{"formula": "CoNi2Pd", "sg": "P4/mmm", "xc": "PET-OMat-S (machine-learned potential)", "min. optical phonon freq. at Γ (imag. as negative) [cm-1]": 116.4}
{"formula": "cubic perovskite CsHgF3", "sg": "Pm-3m", "case": "at 5 GPa", "xc": "GGA-PBEsol", "min. optical phonon freq. at Γ (imag. as negative) [cm-1]": 47.28}
{"formula": "CoO2Rb", "sg": "Pbca", "xc": "r²SCAN+U", "magnetic moment [μB/atom]": 0.00}
{"formula": "HfO4Zr", "sg": "P21/m", "case": "(010) surface, 7.2 Å thick film", "xc": "GGA-PBEsol", "remark": "doubtful: it includes the strain energy of another functional's geometry", "surface energy per unit area [J/m²]": 1.10}
{"formula": "NaPSr", "sg": "P-62m", "xc": "r²SCAN", "maximum eigenvalue of the hole effective-mass tensor [m_e]": 1.67, "vertical energy spacing from the valence band edge to the next band below [eV]": 0.22, "p-type Fermi surface complexity factor N_v*K*": 1.7}
{"formula": "HfNiSi3", "sg": "Cmmm", "xc": "r²SCAN", "crystallographic density D_x [g cm⁻³]": 7.27, "signed distance to the hull of all other phases (positive above) [meV per atom]": 31, "cohesive energy per atom [eV atom⁻¹]": 5.54, "Fermi-level density of states [per eV per atom]": 0.18}
{"formula": "C3Si2Ti", "sg": "P3m1", "xc": "GGA-PBEsol", "Debye temperature (elastic) [K]": 719.6}
{"formula": "AuGa2", "sg": "Fm-3m", "xc": "MACE-MPA-0 (machine-learned potential)", "remark": "without LO-TO splitting", "highest phonon wavenumber at q = 0 (without LO–TO splitting) [cm-1]": 132}
{"formula": "Se2Si", "sg": "P41212", "xc": "GGA-PBEsol", "Debye temperature (elastic) [K]": 225.3}
{"formula": "Al2MgSe4", "sg": "R-3m", "xc": "r²SCAN+rVV10, with polar phonons by Feynman's polaron", "electron large-polaron effective mass [m_e]": 0.224}
{"formula": "O8Rb3Ta", "sg": "I-42m", "case": "same cell size and shape as Cs3TaO8", "observed": "unstrained O8Rb3Ta (I-42m): highest zone-centre phonon 831 cm⁻¹ (powder, room-temperature Raman)", "xc": "GGA-PBEsol", "remark": "without LO-TO splitting", "highest phonon wavenumber at q = 0 (without LO–TO splitting) [cm-1]": 896}
{"formula": "Li2SnS3", "sg": "C2/m", "xc": "GGA-PBE", "elastic shear modulus [GPa]": 28, "E [GPa]": 68}